{"compound": "RuCoPbO6", "space_group": "P312", "method": "HSE06", "mean density of states in a window of roughly ±0.2 eV centred on EF [states/eV per atom]": 0.149, "spin polarisation near the Fermi level [%]": 58.28, "largest single-site spin moment (m_max) [Bohr magnetons]": 1.049}
{"compound": "TlHP2O7", "space_group": "P21/c", "method": "r²SCAN+rVV10", "stabilization energy due to electron self-trapping [eV]": 0.43, "electron polaron level depth (E_CBM − ε_pol) [eV]": 1.73}
{"compound": "MnFe4CoRh2", "space_group": "P4/nmm", "method": "r2SCAN", "shear modulus [GPa]": 87, "elastic modulus [GPa]": 226}
{"compound": "Sr2SI2", "space_group": "R-3m", "method": "vdW-DF3-opt2", "remark": "without LO-TO splitting", "highest Γ-point phonon frequency [cm⁻¹]": 217}
{"compound": "Ag4In3Sn2", "space_group": "C2/m", "method": "r2SCAN", "hyperbolic bandwidth [eV]": 0.00, "average interband contribution to Im(ε) in the 800–2500 nm range": 57}
{"compound": "Y2O2Se", "space_group": "P63/mmc", "method": "r2SCAN", "Fröhlich coupling constant α for electrons": 1.57, "polaron binding energy E_pol (electron) [meV]": 87, "electron polaron mass [mₑ]": 0.86, "αh": 1.97, "hole-polaron binding energy Eb [meV]": 110, "polaron effective mass mp* (holes) [mₑ]": 1.5}
{"compound": "CuNb2O6", "space_group": "C2/m", "method": "HSE06", "theoretical smallest direct band-gap energy Eg,dir [eV]": 3.83}
{"compound": "GdBiTe3", "space_group": "R3m", "method": "r²SCAN+rVV10", "energy separation to the next valence band of the same spin [eV]": 0.20}
{"compound": "BaDyCo4O7", "space_group": "Cmc21", "method": "r²SCAN+U shifted to the HSE06 gap", "n∞": 2.06, "high-frequency relative permittivity": 4.23, "refractive index at 589 nm": 2.25, "birefringence in the long-wavelength limit": 0.044, "double refraction for 589 nm light": 0.056, "direct absorption edge (α = 1 μm⁻¹) [eV]": 2.19}
{"compound": "Mg3(BO3)2", "space_group": "Pnnm", "system": "Al on Mg's site, site 2a at 0 0 0, in the growth that favours it most", "method": "r²SCAN with HSE06 band edges", "remark": "further charges may be stable", "energy of defect formation with the Fermi level at the gap centre [eV]": 0.29}
{"compound": "Ba3Sr4O7", "space_group": "Immm", "system": "K on Ba's site, site 4i at 0 0 0.15", "method": "r²SCAN with HSE06 band edges", "remark": "further charges may be stable", "number of singly occupied orbitals in the 0 charge state": 1, "number of singly occupied orbitals in the -1 charge state": 0.00}
{"compound": "beta-Ga2O3", "space_group": "C2/m", "system": "Zn on Ga's site next to interstitial Ga", "method": "HSE06", "spin magnetic moment in the +2 charge state [Bohr magnetons]": 0}
{"compound": "SrIn2", "space_group": "P63/mmc", "method": "r2SCAN", "superconducting Tc (mu* = 0.10) [K]": 0.00, "superconducting Tc (mu* = 0.16) [K]": 0.00}
{"compound": "MoCr2Ir5", "space_group": "Fmm2", "method": "r2SCAN", "largest magnetic moment from the spin density integrated over an atomic sphere [Bohr magnetons]": 2.50, "average spin splitting within 1 eV below the valence band maximum [eV]": 0.071, "average spin splitting in the lowest 1 eV of unoccupied states [eV]": 0.052, "energy by which the best altermagnetic configuration is favored over the best non-altermagnetic one [meV per magnetic atom]": 12}
{"compound": "Ti9C2N4", "space_group": "P-3c1", "method": "r2SCAN", "Ti 3d partial density of states at the Fermi level per eV per Ti atom": 0.99, "C 2p partial density of states at the Fermi level per eV per C atom": 0.13, "N 2p partial density of states at the Fermi level per eV per N atom": 0.086}
{"compound": "Ti4ZnRh", "space_group": "P4/nmm", "system": "-1.5% uniaxial strain along [110]", "method": "r2SCAN", "volume [Å^3/atom]": 15.6}
{"compound": "Bi2Nb3S6 (10-11) surface", "space_group": "P63/mcm", "system": "top layer S (out of BiS2), then Nb, half a layer of S, BiS (out of BiS2) and Nb", "method": "r2SCAN", "displacement of surface sulfur atoms away from the middle of the slab [Å]": 0.06}
{"compound": "BaMg2Rh", "space_group": "Cmcm", "method": "r2SCAN", "ρ × λ (worst axis) [×10⁻¹⁶ Ω m²]": 24.6}
{"compound": "ZrTiCuGa", "space_group": "F-43m", "method": "r2SCAN", "gallium 4s occupation number per atom": 1.2, "EF-referenced center of mass of the occupied Ga 4s partial DOS [eV]": -7.00, "gallium 4p occupation number per atom": 2.7, "EF-referenced center of mass of the occupied Ga 4p partial DOS [eV]": -2.68}
{"compound": "Y4P3Sb", "space_group": "Cmmm", "method": "r2SCAN", "formation energy from the elements [eV atom⁻¹]": -1.72}
{"compound": "HfAu4", "space_group": "I4/m", "system": "+1% uniaxial strain along [001]", "method": "PBEsol", "frequency of the lowest Γ-point optical mode (negative values denote imaginary frequencies) [cm⁻¹]": 78.99}
{"compound": "zircon-type LuVO4", "space_group": "I41/amd", "system": "on the r2SCAN structure", "method": "an optimally tuned hybrid with spin-orbit coupling", "theoretical smallest direct band-gap energy Eg,dir [eV]": 5.11, "measured": "band gap 3.87 eV (luminescence excitation spectra)"}
{"compound": "Mg7In2Ga", "space_group": "P3m1", "method": "r2SCAN", "bare plasma frequency ωpl [eV]": 4.55, "rms Fermi velocity ⟨v_F²⟩^(1/2) [×10⁵ m/s]": 7.58, "ρλ [×10⁻¹⁶ Ω m²]": 18.9, "plasma frequency along the direction where it is lowest [eV]": 4.09, "largest principal plasma frequency [eV]": 4.76, "product of resistivity and electron mean free path along the most favourable axis [×10⁻¹⁶ Ω m²]": 17.2}
{"compound": "TiV2C2", "space_group": "Immm", "method": "PBEsol", "volume [Å^3/atom]": 10.8}
{"compound": "MgGa2SiN4", "space_group": "Pmm2", "method": "PET-OMAD-S (machine-learned potential)", "incompressibility [GPa]": 170}
{"compound": "LiFeAsO4", "space_group": "I-4", "method": "r²SCAN+U", "remark": "the magnetic order is undecided", "total magnetic moment per atom [μB per atom]": 0.57}
{"compound": "Ba6PdSe5", "space_group": "C2/m", "method": "r²SCAN+rVV10", "lattice vibrational free energy at 50 K [meV per atom]": 16, "lattice vibrational free energy at 100 K [meV per atom]": 8, "lattice vibrational free energy at 200 K [meV per atom]": -23, "lattice vibrational free energy at 298 K [meV per atom]": -66, "lattice vibrational free energy at 600 K [meV per atom]": -242, "lattice vibrational free energy at 1000 K [meV per atom]": -536}
{"compound": "Ga2SbP", "space_group": "P-4m2", "method": "r²SCAN+rVV10", "electron DOS effective mass [mₑ]": 0.11, "NC (300 K) [per cm³]": 9.3e+17, "spacing of the two lowest CBs [eV]": 0.58, "hole mass [mₑ]": 0.26, "valence-band density-of-states effective mass [mₑ]": 0.70, "NV (300 K) [per cm³]": 1.5e+19}
{"compound": "SiC2N6H12F6", "space_group": "C2/m", "method": "r²SCAN+rVV10", "silicon 3p occupation number per atom": 0.6, "DOS-weighted average of E − E_VBM over occupied Si 3p states [eV]": -5.99, "carbon 2p occupation number per atom": 1.8, "DOS-weighted average of E − E_VBM over occupied C 2p states [eV]": -6.15, "nitrogen 2p occupation number per atom": 4.2, "DOS-weighted average of E − E_VBM over occupied N 2p states [eV]": -4.94}
{"compound": "ZnGa3Sb4", "space_group": "I-42m", "method": "r²SCAN+rVV10", "CIE L*": 66, "a*": 0.00, "CIELAB b*": -2, "CIELAB chroma C*": 2}
{"compound": "BN (0001) (P63/mmc)/MnO2 (101) (P42/mnm) interface", "method": "r²SCAN+rVV10", "work of separation W_sep [J/m2]": 0.385, "shortest interatomic distance across the interface [Å]": 2.81, "interface dipole potential [eV]": -0.343}
{"compound": "CrV3O8", "space_group": "Cm", "method": "r²SCAN+U shifted to the HSE06 gap", "theoretical excess of the optical onset over the energy gap [eV]": 0.04, "direct absorption edge (α = 10 μm⁻¹) [eV]": 0.75, "direct contribution to the absorption coefficient at 589 nm [per μm]": 11, "η_max of an ideal 0.5 μm thick solar cell (direct transitions only) [%]": 22.6}